Simulation summary

KAt in Fm$\bar{3}$m / DFT-HSE06 / formation enthalpy: -1.7 eV per atom
YPd$_8$Zn$_2$ in C2/m / DFT-r2SCAN / ħω_p: 3.50 eV / Fermi-surface rms average of v$_F$: 5.01 ×10⁵ m/s / resistivity–mean free path product (ρλ): 22.6 ×10⁻¹⁶ Ω m² / smallest principal plasma frequency: 3.09 eV / ħω_p (max): 4.07 eV / product of bulk resistivity and mean free path (ρ$_{0λ}$) along the optimal axis: 18.0 ×10⁻¹⁶ Ω m²
B$_5$N$_3$PAs in Imm2, shear strain of +0.75% between the [001] and [100] directions / BLYP / calculated energy gap: 0.6 eV
LaFeSiN in P4/nmm / r2SCAN + SOC / spin contribution to the magnetization: 0.36 T
GdScO$_3$ in Pnma / hybrid HSE06, quasi-harmonic to first order / HSE06 direction-averaged linear CTE at 300 K: 7.7 10⁻⁶/K / HSE06 average coefficient of linear thermal expansion between 300 and 1000 K: 8.96 10⁻⁶/K / thermodynamic Grüneisen parameter at 300 K calculated with the HSE06 hybrid functional: 1.49 / (∂P/∂T)_V at 300 K (HSE06): 3.93 MPa/K [measured: linear thermal expansion coefficient 10.9 10⁻⁶/K (orthorhombic perovskite, single crystal)]
SrZnAsF in P4/nmm, F on As's site, in the growth that favours it most / r2SCAN with HSE06 band edges (remark: further charges may be stable) / defect formation energy of the +2 charge state for E$_F$ at the valence band edge: 1.47 eV / defect formation energy of the +1 charge state for E$_F$ at the valence band edge: 1.92 eV / defect formation energy of the 0 charge state for E$_F$ at the valence band edge: 1.84 eV
mullite-type PbAlO(BO$_3$) / optB88-vdW / volume per atom: 12 Å^3/atom [measured: volume 11.33 Å³/atom (diffraction)]
ScMg$_3$ in P6$_3$/mmc / DFT-r2SCAN / wavelength at the reflectance minimum: 430 nm / dip reflectance: 51 %
AuSn$_2$As$_3$ in Cc / r2SCAN + SOC (remark: The undoped crystal's own electrons and holes change the coefficient by 10 μV/K or more up to 10²⁰ per cm³ at 300 K, up to 10²⁰ at 600 K and up to 10²¹ at 900 K, and the second set's often at heavier doping and lower temperature too. Those values, of which some even have their sign reversed, hang on the overlap, and on giving electrons and holes the same relaxation time. r2SCAN can close a real gap. HSE06 gives these bands no gap) / σ/τ (undoped, 300 K): 33 ×10¹⁸ per Ω m s / σ/τ (undoped, 600 K): 37 ×10¹⁸ per Ω m s / σ/τ (undoped, 900 K): 44 ×10¹⁸ per Ω m s
Mg$_6$NiFeO$_8$ in Pmmm / r2SCAN+U / Ni-site V$_{zz}$: -2.21 ×10²¹ V/m² / η of the EFG at Ni: 0.39 / abs(C$_Q$) for Ni: 8.64 MHz / maximum nickel nuclear quadrupole resonance (NQR) frequency: 4.43 MHz / Fe-site V$_{zz}$: 18.9 ×10²¹ V/m² / η of the EFG at Fe: 0.16
Ba$_3$ZnTe$_2$O$_9$ in P$\bar{3}$m1 / DFT-r2SCAN / real part of the relative permittivity at 633 nm: 2.5 / imaginary dielectric function ε$_2$(633 nm): 1.8
YSnF$_7$ in P2$_1$/c, interstitial F, in the growth limit that most favours this defect / r2SCAN with HSE06 band edges / defect formation energy of the +1 charge state for E$_F$ at the valence band edge: 1.02 eV / defect formation energy of the 0 charge state for E$_F$ at the valence band edge: 2.08 eV / defect formation energy of the -1 charge state for E$_F$ at the valence band edge: 4.25 eV
WRhNi$_2$ in I4/mmm / DFT-PBEsol (remark: without LO-TO splitting) / highest phonon wavenumber at q = 0 (without LO–TO splitting): 246 cm⁻¹
Nb$_5$S$_2$ in I4/mmm / r2SCAN+rVV10 / C11: 281 GPa / C12: 130 GPa / C13: 56.5 GPa / C33: 105 GPa / C44: 7.7 GPa / C66: 107 GPa
Ba$_3$SiTe$_5$ in P4/ncc / DFT-r2SCAN / formation enthalpy: -1.4 eV per atom
In$_2$S$_3$ in Cmc2$_1$, isolated sheet, 1-layer / rVV10 / energy of cleavage: 0.4 J m-2